## PbSn2Ti3Zr3 (P-62m)
PBEsol+DMFT results
electronic specific-heat coefficient γ: 18.180 mJ/(mol K²)

## ordered TiCoPdGa0.5Al0.5 (P-4m2), on the lattice of Mn2Co2Pd2GaAl
PBEsol+DMFT results
electronic specific-heat coefficient γ: 15.008 mJ/(mol K²)

## Mg2PtSi (P6_3/mmc)
r²SCAN results
heat capacity at 50 K and constant volume: 21.2 J/(mol K)
heat capacity at 100 K and constant volume: 50.8 J/(mol K)
heat capacity at 200 K and constant volume: 80.0 J/(mol K)
heat capacity at 298 K and constant volume: 90.0 J/(mol K)
heat capacity at 600 K and constant volume: 97.2 J/(mol K)
heat capacity at 1000 K and constant volume: 98.8 J/(mol K)

## Cu2RhZn (I-4m2)
r²SCAN results
E_hull: 53 meV/atom
E_coh: 3.84 eV per atom
density of states at the Fermi level: 0.35 per eV per atom
γ_bare: 3.32 mJ/(mol K²)
ρ_calc: 9.80 g/cm3

## Mg4Ga2Al5 (P2/m)
r²SCAN results
E_hull: 72 meV/atom
E_coh: 2.78 eV per atom
density of states at the Fermi level: 0.39 per eV per atom
γ_bare: 10.2 mJ/(mol K²)
ρ_calc: 3.06 g/cm3

## ZrFe4Au (F-43m)
PBEsol+DMFT results
electronic specific-heat coefficient γ: 193.98 mJ/(mol K²)

## PdS (P4_2/mmc)
r²SCAN results
directionally averaged linear coefficient of thermal expansion (CTE) at 300 K: 4.605 ppm/°C
Grüneisen constant γ at 300 K: 0.740
Cp at 300 K: 44.02 J/(mol K)
entropy at 298.15 K: 55.78 J/(mol K)
observed: PdS (P42/m): heat capacity = 43.64 J/(mol K) (298.15 K, adiabatic), standard entropy = 46 J/(mol K) (298 K)

## LaNi2ScSi2 (P-3m1)
r²SCAN results
E_hull: 0.0 meV/atom
E_coh: 5.27 eV per atom
density of states at the Fermi level: 0.41 per eV per atom
γ_bare: 5.76 mJ/(mol K²)
ρ_calc: 5.64 g/cm3